Calculated properties

crystal  space group  case  theory  remark  result  expt.
Ce₄NiPbSb₃  Immm, No. 71  -  r²SCAN  -  largest atomic moment 1.06 μB; magnetisation 0.02 T; size of the spin polarisation at Fermi level 10 %; lead of parallel spins over the best other order -5 meV per magnetic atom  -
CdI2-type TiCl2  P-3m1  double counting: following, kelvin: 600  PBEsol+DMFT at 600 K  -  magnetic ions' share of the states at the poorer edge of the gap by DMFT, taken as 0 if there is no gap or a wide band sets it 93 %  -
La2CrReN6  Fm-3m  no spin  r²SCAN  -  energy of formation -0.84 eV per atom  -
cubic ZnSe  -  -  GW (G0W0 from LDA)  -  computed band gap 1.83 eV  band gap 2.67 eV (zincblende)
TbAgS₂  P4̄2₁m, No. 113  -  r²SCAN  4f moments left out  net moment 0.00 μB per atom  -
NbSiAs  P4/nmm, No. 129  -  r²SCAN+rVV10  -  energy of formation -0.67 eV per atom  -
Li₂NiN  P6/mmm, No. 191  -  r²SCAN  -  largest atomic moment 0.55 μB; magnetisation 0.00 T; size of the spin polarisation at Fermi level 0.0 %; lead of parallel spins over the best other order -41 meV per magnetic atom  -
cubic Cs₂AgSbCl₆  -  under 6 GPa  MACE-MPA-0 (machine-learned potential)  -  volume 27.2 Å³ per atom  Cs2AgSbCl6 (Fm-3m) at ambient pressure: volume 30.32 Å³/atom (213 K, diffraction)
PdTeSe  P3m1, No. 156  -  phonons alone in r²SCAN, at 300 K  -  mean free path of electrons at 300 K in r2SCAN 6.6 nm  -
hcp Ru  -  under 8 GPa  PBEsol  -  density of states within about 0.2 eV of the Fermi level 0.769 states/eV per atom  -
CaBiO₂Cl  I4mm, No. 107  -  r²SCAN  -  density 5.63 g/cm³; energy above competing phases 29 meV/atom; cohesive energy 4.46 eV/atom  -
2H-SiC  P6₃mc, No. 186  under biaxial strain of -2.25% in the (101̄0) plane  PBE  -  lowest optical phonon at the zone centre (negative if imaginary) 256.6 cm⁻¹  -